Simulation summary

Within HSE, RuIr (space group Pmma) is found to have a volume per atom of 14 Å^3/atom. V3Mo2Rh (space group P4/mmm) was studied in r²SCAN, where its density of states at the Fermi level equals 0.71 per eV per atom. Within PET-MAD-S 1.6 (machine-learned potential), ZrO2 (space group P42/nmc) (-1% biaxial strain in the (100) plane) is found to have a volume per atom of 11 Å^3/atom. As measured, unstrained ZrO2 (P42/nmc) has a volume of 11.16 Å³/atom (diffraction). Within r2SCAN+rVV10 with HSE06 band edges, a vertical MgCl2/WSi2N4 heterostructure of monolayers (remark: this method failed a lab check: barrier for holes) is found to have a band offset VBM(WSi2N4) − VBM(MgCl2) of 3.56 eV.